Calculated properties

Zr2VPd (P4/mmm) was studied in DFT-r2SCAN, where its states at the Fermi level equals 0.79 per eV per atom.
trigonal Ga2FeS4 was studied in r2SCAN+rVV10 shifted to the HSE06 gap, where its refractive index at long wavelengths equals 2.58, its electronic permittivity equals 6.66, its refractive index at 589 nm equals 2.29, its birefringence at long wavelengths equals 0.033, its birefringence at 589 nm equals 0.927 and its onset of direct absorption at 1 per μm equals 1.90 eV.
Within DFT-r2SCAN, Ga12Pt7Y2 (P-6) is found to have a plasma frequency of 3.55 eV, a rms Fermi velocity of 6.40 ×10⁵ m/s, a resistivity times mean free path of 27.0 ×10⁻¹⁶ Ω m², a lowest plasma frequency of 1.96 eV, a highest plasma frequency of 5.48 eV and a resistivity times mean free path along best axis of 12.0 ×10⁻¹⁶ Ω m².
CdPb3Te4 (C2/m) was studied in DFT-HSE06, where its calculated band gap equals 0.8 eV.
Mn8N (Fm-3m) was studied in DFT-HSE06 (remark: doubtful), where its calculated band gap equals 0.0 eV.
K2NpGeTe4 (P2/m) was studied in r2SCAN+rVV10, where its cohesive energy equals 3.55 eV/atom, its density equals 5.41 g/cm³ and its formation energy with spin-orbit coupling equals -0.936 eV/atom.
Within DFT-PBEsol, CrSi (P212121) is found to have a volume of 12 Å³/atom. In the lab, CrSi (P213) shows a volume of 12.33 Å³/atom (diffraction).
SnMnCa (P4/nmm) (at 300 K) was studied in DFT-r2SCAN, where its median free path (heat carriers) equals 38 nm, its median speed (heat carriers) equals 2.3 km/s and its median lifetime (heat carriers) equals 16 ps.
C20H20Br2CuN4O4 (P-1) was studied in r2SCAN+rVV10 shifted to the HSE06 gap, where its refractive index at 589 nm (at 29° from a) equals 1.61, its refractive index at 589 nm (at 40° from c) equals 1.83 and its refractive index at 589 nm (at 47° from b) equals 1.91.
Within DFT-r2SCAN, Rh3Zn2Ge (Cmmm) is found to have an elastic constant (C11) of 329 GPa, an elastic constant (C12) of 138 GPa, an elastic constant (C13) of 154 GPa, an elastic constant (C22) of 327 GPa, an elastic constant (C23) of 151 GPa and an elastic constant (C33) of 295 GPa.
The 193Ir Mössbauer spectrum of IrCeH4 (C2/c) was studied in DFT-r2SCAN, where its isomer shift against Ir metal (Ir) equals 1.18 mm/s.
An ultrathin sheet of PdLi2Br6 (P-31m) (4 layers) was studied in HSE06+D3, where its cleavage energy equals 0.2 J/m2.
Conduction electrons in ZnCa2O3 (Cmc2_1) was studied in HSE06 + SOC, where its Seebeck coefficient at 300 K (doping 1e+18 per cm³) equals -381 μV/K, its Seebeck coefficient at 300 K (doping 1e+19 per cm³) equals -193 μV/K and its Seebeck coefficient at 300 K (doping 1e+20 per cm³) equals -58 μV/K.
K2NaI3 (I4/mmm) was studied in DFT-PBEsol, where its elastic constant C13 equals 4.39 GPa, its elastic constant C33 equals 31.64 GPa, its elastic constant C44 equals 4.15 GPa, its Poisson's ratio (Hill average) equals 0.282, its longitudinal speed of sound in a polycrystal equals 2.575 km/s and its transverse speed of sound in a polycrystal equals 1.418 km/s.
Within DFT-r2SCAN, the Cd_Cu–Cu_Cd double antisite in CdCu2GeSeS3 (Cm) (charge: 0) is found to have an energy to exchange two nearby atoms of 0.35 eV.
Hf5MnSb2 (I4/mcm) was studied in DFT-r2SCAN, where its states at the Fermi level equals 0.75 per eV per atom.
Ho on Ta's site in HoTaO4 (C2/c) was studied in DFT-HSE06 (remark: further charges may be stable; 4f levels left out), where its transition level above valence band (0/-1) equals 0.76 eV, its transition level below conduction band (0/-1) equals 4.96 eV, its transition level above valence band (-1/-2) equals 1.30 eV and its transition level below conduction band (-1/-2) equals 4.41 eV.
Ni15Mn2La2 (R-3m) was studied in r2SCAN + SOC, where its magnetic anisotropy constant equals 0.45 MJ/m³, its magnetic anisotropy energy equals 0.041 meV per magnetic atom, its magnetic anisotropy field equals 1.6 T, its magnetic hardness parameter equals 1.08, its bound on the energy product equals 95 kJ/m³ and its spin magnetisation equals 0.69 T.
Within optB88-vdW, CH4N2Te (P21212) is found to have a hole mass (harmonic mean over directions) of 0.924 m_e.
Lu2CBr2 (R-3m) was studied in r2SCAN+rVV10, where its band centre from the valence band top (filled shells, Br 4p) equals -3.39 eV.
Within r2SCAN shifted to the HSE06 gap, MgZnCo4S8 (F-43m) is found to have a direct absorption at 589 nm of 0.00 per μm and an efficiency of an ideal solar cell 0.5 μm thick by direct absorption of 6.8 %.
Within DFT-r2SCAN, Mn3Si (Fm-3m) is found to have a nearest neighbours (Mn–Mn) of 2.44 Å and a nearest neighbours (Mn–Si) of 2.44 Å.
La2BaS2F4 (I4/mmm) was studied in DFT-r2SCAN, where its energy of formation equals -3.7 eV/atom.
Rh5Sc3 (Cmmm) was studied in DFT-r2SCAN, where its nearest neighbours (Sc–Rh) equals 2.62 Å and its nearest neighbours (Rh–Rh) equals 2.74 Å.
Within r2SCAN+rVV10, fcc Au (111)/β-PbF2 (111), lattice match 3 (remark: this method failed a lab check: work of separation) is found to have a work of separation of 0.510 J/m².
A Sm interstitial in SmLi3Sb2 (P-3m1) was studied in r2SCAN with HSE06 band edges (remark: further charges may be stable), where its unpaired electrons outside 4f shells (charge +2) equals 1.
Within DFT-r2SCAN, Hf6Ni16Ge7 (Fm-3m) is found to have a vibrational free energy (50 K) of 33 meV/atom, a vibrational free energy (100 K) of 30 meV/atom, a vibrational free energy (200 K) of 14 meV/atom, a vibrational free energy (298 K) of -13 meV/atom, a vibrational free energy (600 K) of -139 meV/atom and a vibrational free energy (1000 K) of -366 meV/atom.
PtIr2V (Ama2) was studied in DFT-r2SCAN, where its elastic constant (C11) equals 582 GPa, its elastic constant (C12) equals 202 GPa, its elastic constant (C13) equals 210 GPa, its elastic constant (C22) equals 569 GPa, its elastic constant (C23) equals 190 GPa and its elastic constant (C33) equals 559 GPa.
VTaKO5 (C2/c) was studied in r2SCAN+U, where its electron mass (at 2° from [10−1]) equals 3.3 m_e, its electron mass (at 6° from [101]) equals 4.0 m_e and its electron mass (along b) equals 4.1 m_e.
Within r2SCAN+rVV10 with HSE06 band edges, an As substitutional on Te in InSiTe3 (P-31m) is found to have a transition level above valence band (0/-1) of 0.02 eV and a transition level below conduction band (0/-1) of 0.93 eV.
A neutral Cu vacancy in vulcanite CuTe (Pmmn) (Cu-rich) was studied in r2SCAN+rVV10, where its unrelaxed formation energy equals 0.54 eV and its change of net moment equals 0.0 μB.
KCrF3 (I4/mcm) was studied in r2SCAN+U, where its mean electron mass equals 3.10 m_e.